Crystal  Symmetry  expt.  Theory  Volume [Å³ per atom]
zinc-blende ZnS  -  volume 19.78 Å³/atom (diffraction)  PBE  20.1
Na$_{5}$RhSb$_{2}$  Ibam  -  r2SCAN  23.8
Ca$_{2}$NiWO$_{6}$  P2$_{1}$/c  volume 11.50 Å³/atom (diffraction)  r2SCAN+U  11.5
Heusler Ni$_{2}$MnGe  -  -  r2SCAN  12.0